DFT results

According to PBEsol, α2-Ti<sub>3</sub>Al (-2.4% (10-10) biaxial strain) has a cell volume per atom of 15.7 A^3/atom. Experiment gives unstrained Ti3Al (P63/mmc) a volume of 16.72 Å³/atom (300 K, diffraction).

According to r2SCAN+rVV10, Y8C3O in R-3m has an Y–C nearest-neighbor distance of 2.46 Å and an Y–O nearest-neighbor distance of 2.48 Å.

At the DD-r2SCANH level, hexagonal Tl<sub>3</sub>PO<sub>4</sub> in P6<sub>3</sub>, #173 shows a calculated band gap of 4.30 eV.

At the r²SCAN level, monoclinic Mg<sub>4</sub>SnBi in C2/m, #12 shows an unscreened Drude ħω_p of 4.44 eV, a smallest principal Drude plasma energy ħω_p of 3.28 eV, an energy of the lowest plasmon mode of 11.63 eV, a solar absorptivity of the opaque material of 52 %, a luminous transmittance of a 10 nm thick film of 29 % and a spectral width of the hyperbolic regime of 0.16 eV.

At the r2SCAN+rVV10 and r2SCAN level, BaSrMgSb2 in Cmc21 (remark: signs depend on the cell's orientation) shows a piezoelectric stress coefficient e<sub>15</sub> of 0.06 C m⁻², a piezoelectric stress coefficient e<sub>24</sub> of 0.21 C m⁻², a piezoelectric stress coefficient e<sub>31</sub> of -0.01 C m⁻², a piezoelectric stress coefficient e<sub>32</sub> of 0.50 C m⁻² and a piezoelectric stress coefficient e<sub>33</sub> of -0.74 C m⁻².

According to r2SCAN + spin-orbit coupling, electron transport in monoclinic Cu<sub>2</sub>HfTe<sub>3</sub> in C2/m, #12 (remark: The undoped crystal's own electrons and holes change the coefficient by 10 μV/K or more up to 10¹⁹ per cm³ at 300 K, up to 10²⁰ at 600 K and up to 10²⁰ at 900 K, and the second set's often at heavier doping and lower temperature too. Those values, of which some even have their sign reversed, hang on the gap, and on giving electrons and holes the same relaxation time. r2SCAN usually makes a gap too narrow. HSE06 gives these bands a gap of 0.41 eV) has a Seebeck coefficient at 600 K and a carrier concentration of 1e+18 cm⁻³ of 6 μV/K, a Seebeck coefficient at 600 K and a carrier concentration of 1e+19 cm⁻³ of -58 μV/K, a Seebeck coefficient at 600 K and a carrier concentration of 1e+20 cm⁻³ of -186 μV/K and a Seebeck coefficient at 600 K and a carrier concentration of 1e+21 cm⁻³ of -44 μV/K.

At the r2SCAN+rVV10 level, the (011) surface plane of orthorhombic Y<sub>6</sub>Ir<sub>5</sub> in Immm, #71 shows a γ<sub>surf</sub> of 1.68 J m-2.

At the r2SCAN+U level, triclinic CaMn<sub>2</sub>O<sub>4</sub> in P-1, #2 shows a maximum sphere-projected spin moment of 3.27 μ_B. In experiments on CaMn2O4 (orthorhombic, Pbcm), the ordered moment is 3.6 μB (for Mn, 4.2 K).

At the HSE06 level, monoclinic W<sub>2</sub>AlInO<sub>8</sub> in Cm, #8 shows a mean interatomic distance between aluminum and its 6 nearest neighbouring atoms of 1.929 Å and a mean interatomic distance between indium and its 6 nearest neighbouring atoms of 2.116 Å.

According to PBEsol, rhombohedral HgHfCl<sub>6</sub> in R-3, #148 has an a of 6.322 Å, a lattice constant c of 17.34 Å, a density of 4.912 g cm⁻³ and an average nearest-neighbor distance of 2.472 Å.

According to r2SCAN+D4, rock-salt LaTe in Fm-3m has an a of 6.473 Å. Experiment gives LaTe (Fm-3m) a = 6.445 Å (X-ray diffraction).

At the r2SCAN+rVV10 level, Y4BiTe3 in I4/mmm shows a shear modulus μ of 31.2 GPa, an elastic modulus of 80.9 GPa, a Poisson's ratio of 0.30, a density of 6.68 g cm⁻³, a bulk modulus B of 66.6 GPa and a universal anisotropy index A^U of 3.8.

According to PBEsol, cubic Ru<sub>2</sub>Si in Fm-3m, #225 has a lowest zone-centre optic mode frequency (negative when imaginary) of 190.3 1/cm.

According to MACE-MPA-0 (machine-learned potential), orthorhombic CdPbGeO<sub>4</sub> in Pmc2<sub>1</sub>, #26 (+0.8% (100) biaxial strain) has a cell volume per atom of 14.9 A^3/atom.

At the r²SCAN level, Al8SiO14 in Pmc21 (remark: signs depend on the cell's orientation) shows a r<sub>51</sub> of -0.15 pm/V, a r<sub>23</sub> of -0.09 pm/V, a r<sub>42</sub> of 0.09 pm/V and a r<sub>13</sub> of -0.06 pm/V.

According to SevenNet-l3i5 (machine-learned potential), Sr3GeO5 in P-43m has a cell volume per atom of 17.0 A^3/atom.

According to r2SCAN+D3, orthorhombic InBr in Cmcm, #63 (remark: of the electrons alone, at long wavelengths) has a RI of 2.70 and a birefringence of 0.340.

According to r2SCAN+rVV10, a L21 Co<sub>2</sub>FeAl (100)/hexagonal ZnS (10-10) [4H polytype] stack has a shortest interatomic distance across the interface of 2.21 Å and an interface dipole of -0.26 eV.

According to r2SCAN+rVV10, GaAlSb2 in I-42d has a combined compliance S11 + S12 (0 K) of 11.1 1/TPa, a s<sub>13</sub>(0 K) of -5.17 1/TPa and a s<sub>33</sub>(0 K) of 16.3 1/TPa.

At the r2SCAN+U level, rhombohedral CaNiPt<sub>3</sub>O<sub>8</sub> in R-3m, #166 shows a size of the spin moment per nickel atom with spin-orbit interaction included of 1.72 μ_B.

At the PBEsol level, tetragonal AuCuAsO<sub>4</sub> in I-4, #82 shows a lowest zone-centre optic mode frequency (negative when imaginary) of 75.92 1/cm.

According to HSE06, triclinic CaWON<sub>2</sub> in P1, #1 has a calculated band gap of 3.54 eV.

According to r2SCAN+U, cubic Ba<sub>2</sub>PaWO<sub>6</sub> in Fm-3m, #225 has a W–O nearest-neighbor distance of 2.11 Å, a Pa–O nearest-neighbor distance of 2.17 Å and a Ba–O nearest-neighbor distance of 3.03 Å.

At the PBEsol level, tetragonal MgZn<sub>4</sub>Se<sub>5</sub> in I-4, #82 shows a direction-averaged hole mass m<sub>h</sub> (harmonic mean) of 0.268 m0, a Hill shear modulus of 24.78 GPa, an E<sub>Hill</sub> of 65.47 GPa, a C<sub>11</sub> of 87.99 GPa and a C<sub>12</sub> of 43.97 GPa.

According to r²SCAN, monoclinic V<sub>5</sub>Ru<sub>6</sub>Ge in P2/m, #10 has an EFG tensor eigenvalue V<sub>zz</sub> for Ge of -1.76 ×10²¹ V/m², an electric field gradient asymmetry η at the germanium nucleus of 0.47, a magnitude of e²qQ/h at the Ge site of 8.34 MHz and a highest pure quadrupole resonance frequency of germanium of 1.36 MHz.

At the optB86b-vdW level, bowieite (Rh<sub>2</sub>S<sub>3</sub>) shows a ΔH<sub>f</sub> of -0.56 eV/atom. In the lab, it shows a formation enthalpy of -260 kJ/mol, or -0.54 eV/atom (298 K, thermochemical tables).

At the r2SCAN+rVV10 shifted to the HSE06 gap level, hexagonal Cs<sub>2</sub>KBi in P6<sub>3</sub>/mmc, #194 shows an index of refraction at 589 nm for light polarized perpendicular to the c-axis of 0.91 and a refractive index n<sub>c</sub> at 589 nm of 2.46.

According to PBEsol, orthorhombic FePtNi<sub>4</sub> in Cmmm, #65 (+3% (100) biaxial strain) has a cell volume per atom of 11.7 A^3/atom.

According to r2SCAN with HSE06 band edges, the selenium vacancy (VSe) in orthorhombic PtSnSe in Pca2<sub>1</sub>, #29 (at the chemical potential limit most favorable to the defect) (remark: further charges may be stable) has a defect formation energy of the +2 charge state for E<sub>F</sub> at the valence band edge of 1.35 eV, a defect formation energy of the +1 charge state for E<sub>F</sub> at the valence band edge of 1.82 eV and a defect formation energy of the 0 charge state for E<sub>F</sub> at the valence band edge of 2.18 eV.

At the r2SCAN+rVV10 level, amorphous Zn67In33 oxide (remark: a learned potential made the glass; this method failed its lab check; its conductivities tend to be low) shows an AF thermal conductivity at 100 K of 0.468 W/(m K), an AF thermal conductivity at 150 K of 0.599 W/(m K), an AF thermal conductivity at 200 K of 0.687 W/(m K), an AF thermal conductivity at 250 K of 0.746 W/(m K), an AF thermal conductivity at 400 K of 0.833 W/(m K) and an AF thermal conductivity at 500 K of 0.858 W/(m K).

According to r²SCAN, orthorhombic Ti<sub>4</sub>CN<sub>2</sub> in Cmcm, #63 has a cell volume per atom of 10.6 A^3/atom.

According to r2SCAN+rVV10, orthorhombic Cs<sub>3</sub>AgO<sub>2</sub> in Pnnm, #58 has a stiffness coefficient c<sub>11</sub> of 26.6 GPa, a stiffness coefficient c<sub>12</sub> of 23.6 GPa, a stiffness coefficient c<sub>13</sub> of 18.9 GPa, a stiffness coefficient c<sub>22</sub> of 36.9 GPa, a stiffness coefficient c<sub>23</sub> of 21.1 GPa and a stiffness coefficient c<sub>33</sub> of 37.8 GPa.